{"formula": "CaCO3 (Pnma, relative to tetramethylsilane, by solid-state NMR, on aragonite in partly carbonated γ-Ca₂SiO₄, for C)", "source": "experimental", "NMR chemical shift [ppm]": 171}
{"formula": "Li2Si2O5 (Ccc2, relative to tetramethylsilane, by magic-angle-spinning NMR, on a synthetic sample, for Si)", "source": "experimental", "NMR chemical shift [ppm]": -93}
{"formula": "SiO2 (P41212, relative to tetramethylsilane, by ²⁹Si NMR, for Si)", "source": "experimental", "NMR chemical shift [ppm]": -108}